Sr2Zn (space group I4/mcm, no. 140)
functional: DFT (PBEsol)
elastic constant C33: 35.37 GPa
elastic constant C44: 6.34 GPa
Drude plasma energy (mean over directions): 2.943 eV
Drude plasma energy (in the basal plane): 2.893 eV
Drude plasma energy (along c): 3.041 eV
resistivity times mean free path, ρλ (mean over directions): 24.47 10⁻¹⁶ Ω m²

2H-WS2 (space group P63/mmc), (10-12) surface
functional: r²SCAN+rVV10
surface ionization energy: 5.29 eV
measured: WS2 (R3m): surface ionisation energy = 5.74 eV (film, 1 layer)

Ca2Al2O5 (space group Fmmm), F on O's site, site 8f at 0.25 0.25 0.25
functional: r²SCAN with HSE06 band edges
remark: further charges may be stable
zero phonon line (hole capture at charge -1): 4.85 eV
relaxation energy (hole capture at charge -1): 1.51 eV
mean phonon energy (hole capture at charge -1): 63 meV
lower bound on the Huang Rhys factor (hole capture at charge -1): 24.1
classical barrier to nonradiative capture (hole capture at charge -1): 1.84 eV
emission peak if radiative (hole capture at charge -1): 3.33 eV

La3Ir2O (space group C2/c, no. 15)
functional: r2SCAN meta-GGA
interband ε2 (3 eV): 14
interband ε2 (5 eV): 9.0

Ga8As7P (space group F-43m)
functional: r2SCAN meta-GGA
remark: signs depend on the cell's orientation
piezoelectric stress coefficient (e14): 0.23 C/m²

YCuGa (space group P63/mmc, no. 194)
functional: r2SCAN meta-GGA
plasma frequency: 4.97 eV
rms Fermi velocity: 5.91 ×10⁵ m/s
resistivity times mean free path: 12.3 ×10⁻¹⁶ Ω m²
lowest plasma frequency: 4.20 eV
highest plasma frequency: 6.22 eV
resistivity times mean free path along best axis: 7.67 ×10⁻¹⁶ Ω m²

Ba2SrO3 (space group Immm, no. 71), Li atom occupying a Sr lattice site, at the defect's most favorable μ limit
functional: r²SCAN with HSE06 band edges
formation energy with Fermi level in mid gap: 0.47 eV

triclinic ruthenium tetraphosphide, C atom occupying a P lattice site, Wyckoff position 2i (0.27, 0.43, 0.45), at the chemical potential limit that most favours the defect
functional: r²SCAN with HSE06 band edges
remark: further charges may be stable
formation energy with Fermi level in mid gap: 2.29 eV

barium zirconium sulfide (space group C2/m, no. 12)
functional: PET-OMAD-S (machine-learned potential)
energy of formation: -1.84 eV per atom

fergusonite dysprosium niobate, for T = 600 K
functional: r2SCAN meta-GGA
lattice thermal conductivity within one 100 nm grain (a): 2.5 W/(m K)
lattice thermal conductivity within one 100 nm grain (b): 2.0 W/(m K)
lattice thermal conductivity within one 100 nm grain (c): 2.6 W/(m K)

Y4Ge3(110) (space group I-43d, no. 220), top layer Ge, then YGe
functional: r2SCAN meta-GGA
work function: 4.12 eV

La3Ta2N5Se2 (space group I4/mmm)
functional: r2SCAN meta-GGA
distance to the next valence band: 0.00 eV